{"formula": "delta-Er2S3", "sg": "P21/m", "xc": "HSE06+D3", "remark": "4f levels left out", "calculated band gap [eV]": 2.18, "measured": "band gap = 2.58 eV (monoclinic, single crystal)"}
{"formula": "cesium copper sulfide (CsCu₃S₂)", "sg": "C2/m, #12", "xc": "r2SCAN", "calculated band gap [eV]": 1.00}
{"formula": "intermetallic TaCoAu", "sg": "I4mm, #107", "xc": "r2SCAN", "calculated band gap [eV]": 0.00}
{"formula": "tungsten sulfide (WS₂)", "sg": "R3̄m, #166", "xc": "HSE06+D3(BJ)", "calculated band gap [eV]": 0.00, "measured": "WS2 (layered van der Waals crystal, P63/mmc): band gap = 1.4 eV (300 K, ionic liquid-gated ambipolar transistor transfer curves)"}
{"formula": "strontium copper oxide (Sr₂Cu₂O₅)", "sg": "Pbam, #55", "case": "ε = -3% along [001], all other strain components zero", "xc": "r2SCAN", "calculated band gap [eV]": 0.00}
{"formula": "AuSiAs", "sg": "C2", "xc": "HSE06", "calculated band gap [eV]": 0.80}
{"formula": "InCuTiCl6", "sg": "P312", "xc": "HSE06", "calculated band gap [eV]": 1.40}
{"formula": "lanthanum plutonium oxide (LaPu₂O₆)", "sg": "Immm, #71", "xc": "HSE06", "calculated band gap [eV]": 0.14}
{"formula": "Y₅SbSe₅", "sg": "C2/m, #12", "xc": "HSE06", "calculated band gap [eV]": 0.00}
{"formula": "Ru₂CaGeAs", "sg": "I4mm, #107", "case": "+0.5% equibiaxial strain in (100)", "xc": "r2SCAN", "calculated band gap [eV]": 0.00}
{"formula": "Sn₂ZrS₄Se₂", "sg": "Cm, #8", "case": "under uniaxial strain of +0.8% in the [010] direction", "xc": "TASK", "calculated band gap [eV]": 1.29}
{"formula": "Nb2MoNi", "sg": "P4/mmm", "case": "(110) surface, 6.8 Å film", "xc": "HISS", "calculated band gap [eV]": 0.00}
{"formula": "MnSrSeO₆", "sg": "P312, #149", "xc": "HSE06", "calculated band gap [eV]": 4.07}
{"formula": "nickel chromium telluride (NiCr₂Te₂)", "sg": "Ibam, #72", "xc": "HSE06", "calculated band gap [eV]": 0.21}
{"formula": "silver tin phosphide (Ag₄SnP₁₀)", "sg": "R3m, #160", "xc": "r2SCAN", "calculated band gap [eV]": 0.00}
{"formula": "strontium tin oxide (SrSnO₃)", "sg": "Cmcm, #63", "xc": "HSE03", "calculated band gap [eV]": 3.87, "measured": "SrSnO3 (Pnma): optical gap = 3.88 eV (298 K, direct allowed transition, undoped, UV-visible absorption)"}